{"compound": "C10H8N2", "space_group": "P21/c", "system": "+3% uniaxial strain along [001]", "lab value": "unstrained C10H8N2 (P21/c): volume = 10.67 Å³/atom (100 K, diffraction)", "method": "r2SCAN+D3(BJ)", "volume [Å^3/atom]": 10}